Simulation summary

Crystal, Space group, System, Theory, Result, lab value
Sc4C2PS, P-6m2, -, r²SCAN, free-carrier plasma energy without interband screening 3.54 eV; lowest principal unscreened plasma frequency 0.31 eV; first (lowest) plasmon energy 19.16 eV; interband absorption onset energy 0.32 eV; solar absorptivity of the opaque material 58 %; T_lum (film thickness 10 nm) 36 %, -
HfNi5P, P4/mmm, -, r²SCAN, imaginary part of the interband dielectric function at 0.5 eV 29; imaginary part of the interband dielectric function at 0.75 eV 31; imaginary part of the interband dielectric function at 1 eV 37; imaginary part of the interband dielectric function at 1.25 eV 35; imaginary part of the interband dielectric function at 1.5 eV 31; imaginary part of the interband dielectric function at 2 eV 26, -
Fe5Al3, Cmmm, -1.5% uniaxial strain along [001], WC, magnetic moment per atom 0.40 μ_B/atom, -
Fe2NiSi, F-43m, -, r²SCAN, unit-cell parameter a 5.624 Å; volumetric mass density 7.412 g/cm³; mean NN distance 2.435 Å, "a = 5.671 Å (inverse Heusler, Hg2CuTi type, XRD refinement)"